Calculations on Ca$_{3}$AgSi$_{5}$ (P-62m) with r2SCAN yield a density of 3.24 g/cm³, an energy above competing phases of 28 meV/atom, a cohesive energy of 4.07 eV/atom and a states at Fermi level of 0.24 per eV per atom.

With r²SCAN with spin-orbit coupling, we obtain for half-Heusler HfPdSn an overall share of the conduction edge's spins on one axis in r2SCAN of 33 % and a valley splitting of the valence edge in r2SCAN of 0.000 meV.

With PBEsol, we obtain for ScYN$_{2}$ (R3m) (remark: doubtful) a hole mass (harmonic mean over directions) of 1.551 m_e.

With HSE06, we obtain for KGeSiH (P6$_{3}$mc) a theoretical band gap of 2.2 eV.

Calculations on TmBe2Ge2 (I4/mmm) with r2SCAN (remark: 4f levels left out) yield a theoretical band gap of 0.0 eV.

With r²SCAN, we obtain for MoS2, doped with 10^19 cm⁻³ Nb, grown at 1100 °C with anion share 0.85 (remark: in holes, at the solubility limit) a log10 of the doping limit per cm³ of 20.89.

Calculations on CaMg$_{2}$Sb$_{2}$ (P-3m1) with PBEsol yield a lowest optical phonon at the zone centre (negative if imaginary) of 77.59 cm⁻¹, a mean lattice thermal conductivity at 300 K of 4.928 W/(m K), a lattice thermal conductivity across the c axis at 300 K of 4.933 W/(m K), a lattice thermal conductivity along the c axis at 300 K of 4.920 W/(m K) and a mean lattice thermal conductivity at 300 K with a single isotope of each element of 4.983 W/(m K). In the lab, it shows a thermal conductivity of 4.55 W/(m K) (polycrystal, 295 K, laser flash).

Calculations on MgV8O9 (C2/m) with r2SCAN yield a density of 5.46 g/cm³ and a cohesive energy of 5.89 eV/atom.

Calculations on NaNCO (R3m) (+1.5% biaxial strain in the (0001) plane) with r2SCAN yield a theoretical band gap of 5.0 eV.

Calculations on anti-CdI2-type Ag$_{2}$O ((0001) biaxial strain, ε = +4.5%) with PET-MAD-S 1.6 (machine-learned potential) yield a lowest optical phonon at the zone centre (negative if imaginary) of 123.1 cm⁻¹.

With r²SCAN+rVV10, we obtain for KCoTiO$_{4}$ (P2$_{1}$/m) a density of 3.87 g/cm³, an energy above competing phases of 38 meV/atom and a cohesive energy of 5.54 eV/atom.

Calculations on rocksalt CaTe (Fm-3m) with PBEsol yield a shear modulus (Hill average) of 25.62 GPa, a Young's modulus (Hill average) of 63.52 GPa, an elastic constant C11 of 94.57 GPa, an elastic constant C12 of 13.74 GPa and an elastic constant C44 of 18.72 GPa.

Calculations on V$_{4}$W$_{3}$Os$_{5}$ (P4/mmm) with r2SCAN yield a formation energy of -0.1 eV per atom.

With r2SCAN, we obtain for NaAlGe (P4/nmm) a formation energy of -0.3 eV per atom.

Calculations on Li2CdOCl2 (Cmc21) with r2SCAN yield a formation energy of -1.8 eV per atom.

With r2SCAN, we obtain for LiMnFeO$_{3}$ (C222$_{1}$) a density of 3.99 g/cm³, an energy above competing phases of 14 meV/atom and a cohesive energy of 4.92 eV/atom.